Simulation summary

Crystal	Space group	Case	Theory	Remark	Result	lab value
tetragonal Ca2Ba2Sb2S	I4/mmm	p-type transport	r²SCAN+SOC	The undoped crystal's own electrons and holes change the coefficient by 10 μV/K or more up to 10¹⁸ per cm³ at 900 K, and the second set's often at heavier doping and lower temperature too. Those values hang on the gap, and on giving electrons and holes the same relaxation time. r2SCAN usually makes a gap too narrow. HSE06 gives these bands a gap of 0.88 eV	highest power factor over relaxation time (300 K) 6.4 ×10¹⁰ W/(m K² s); highest power factor over relaxation time (600 K) 14 ×10¹⁰ W/(m K² s); highest power factor over relaxation time (900 K) 20 ×10¹⁰ W/(m K² s)	-
monoclinic Mo2GeSi3	C2	-	MACE-MPA-0 (machine-learned potential)	-	lowest optical phonon at the zone centre (negative if imaginary) 128.0 cm⁻¹	-
BiMgSc2O6	R3	-	r²SCAN shifted to the HSE06 gap	-	calculated onset above band gap 0.07 eV; onset of direct absorption at 10 per μm 1.34 eV; direct absorption at 589 nm 0.00 per μm; efficiency of an ideal solar cell 0.5 μm thick by direct absorption 10.7 %	-
tetragonal lithium plutonium chloride (Li2PuCl6)	P4_2/mnm	-	HSE06	-	calculated least direct gap 2.62 eV	-
W2Mo3Si3	Ibam	-	r2SCAN	-	formation energy -0.30 eV/atom	-
monoclinic intermetallic Nb8Ni3Ru	C2/m	-	PBEsol	-	formation energy -0.09 eV/atom	-
orthorhombic magnesium tungsten nitride (Mg3WN4)	Pmn2_1	W vacancy, in the growth that favours it most	r²SCAN with HSE06 band edges	further charges may be stable	formation energy with Fermi level in mid gap 7.08 eV	-
monoclinic magnesium titanium oxide (MgTi14O25)	C2/c	-	r²SCAN+U	-	formation energy -3.23 eV/atom	-
ZrTa4Ir5	P4/mmm	-	r2SCAN	-	states at the Fermi level 0.77 per eV per atom	-
monoclinic Zr2TeSe3	C2/m	-	r²SCAN+rVV10	-	layer electron affinity 5.06 eV; layer thickness between outermost nuclei 3.82 Å; layer strain when freed 0.0 %; layer spacing in the crystal 6.40 Å; shortest contact between layers 3.76 Å	-
rhombohedral intermetallic AgCd2Ga	R3m	-	PET-MAD-S 1.6 (machine-learned potential)	without LO-TO splitting	highest zone-center phonon frequency 157 cm-1	-
tetragonal intermetallic Ti3FeRu2	P4/mmm	-	r2SCAN	-	bulk modulus 201 GPa	-
monoclinic FeAgP2O7	P2_1/c	-	HSE06	-	calculated least direct gap 3.42 eV	-
Cu3Au2Sn	C2/m	-	PBEsol	-	formation energy -0.03 eV/atom	-
rhombohedral intermetallic Hf2V3Mo	R-3m	-	r2SCAN	-	states at Fermi level with spin-orbit coupling 1.28 per eV per atom	-
alpha-GeTe	R3m	Si on Te's site	r²SCAN+rVV10 with HSE06 band edges	further charges may be stable	transition level above valence band (0/-1) 0.00 eV; transition level below conduction band (0/-1) 0.72 eV; transition level above valence band (-1/-2) 0.00 eV; transition level below conduction band (-1/-2) 0.72 eV	-
tetragonal strontium zinc germanide (SrZn2Ge2)	I4/mmm	-	r²SCAN, with independent particles	-	film's extinction coefficient k at 365 nm 3.19; film's refractive index n at 365 nm 2.59	-
ZnCoF4	P21/c	-	r²SCAN+U	-	mean electron effective mass 0.49 m_e	-
Mg3Ir	Pnma	-	r2SCAN	-	states at the Fermi level per eV per atom of its element (Ir 5d) 0.31	-
gallium nitride (GaN)	-	-	HSE06	-	calculated band gap 3.21 eV	band gap = 3.5 eV (wurtzite)
Nb3Ru4Ga	R-3m	-	r2SCAN	-	density 10.3 g/cm³	-
trigonal cesium potassium mercury chloride (Cs3KHg2Cl8)	P-3m1	-	r²SCAN+rVV10	-	field gradient Vzz (K) -1.67 ×10²¹ V/m²; field gradient's asymmetry (K) 0.00; quadrupole coupling size (K) 2.44 MHz; highest NQR line (K) 1.22 MHz	-
orthorhombic intermetallic MnCoSn	Cmcm	-	r2SCAN	-	bulk modulus 104 GPa	-
tetragonal intermetallic Ti2Cu	I4/mmm	neutral Ti vacancy, Ti-rich	r2SCAN	ends as Cu on Ti's site beside a vacancy of Cu	formation energy 2.27 eV	-